crystal	symmetry	case	functional	electronic specific-heat coefficient γ [mJ/(mol K²)]	measured
trigonal Ta$_3$VC$_2$P$_2$	P$\bar{3}$m1	-	PBEsol+DMFT	7.592	-
ZrPdSn	P63mc	-	PBEsol+DMFT	2.034	-
Ti6CN2	P42/mnm	(001) surface, 4.6 Å film	PBEsol+DMFT	29.988	-
1T-VTe$_2$	P$\bar{3}$m1	-	PBEsol+DMFT	14.529	-
tetragonal intermetallic TaNbCrRu	P4mm	-	PBEsol+DMFT	4.052	-
orthorhombic intermetallic MgRh$_4$Ga$_3$	Cmmm	-	PBEsol+DMFT	3.328	-
MgTaPdAu	P4mm	-	PBEsol+DMFT	5.596	-
hexagonal zirconium molybdenum carbide (ZrMo$_2$C)	P6$_3$/mmc	-	PBEsol+DMFT	9.104	-
rhombohedral intermetallic Sc$_2$FeCo$_3$	R$\bar{3}$m	-0.8% (0001) biaxial strain	PBEsol+DMFT	43.032	-
tetragonal intermetallic Zr$_3$Fe (110)	P4/mmm	9.0 Å thick film	PBEsol+DMFT	13.900	-
cubic intermetallic MoCr$_4$Mg	F$\bar{4}$3m	-	PBEsol+DMFT	8.934	-
BaRuO3	P63mc	-1.5% biaxial strain in the (10-10) plane	PBEsol+DMFT	27.845	-
rhombohedral chromium rhodium nitride (Cr$_2$RhN)	R3m	(11$\bar{2}$0) facet, 4.0 Å thick film	PBEsol+DMFT	25.060	-
orthorhombic nickel silicide (NiSi)	Pmmn	-	PBEsol+DMFT	1.340	NiSi (Pnma): Sommerfeld coefficient 1.73 mJ/(mol K²)
tetragonal intermetallic Ru$_4$Al	I4/m	-	PBEsol+DMFT	16.885	-
cubic potassium ruthenium oxide (KRuO$_3$)	Pm$\bar{3}$m	-	PBEsol+DMFT	13.900	-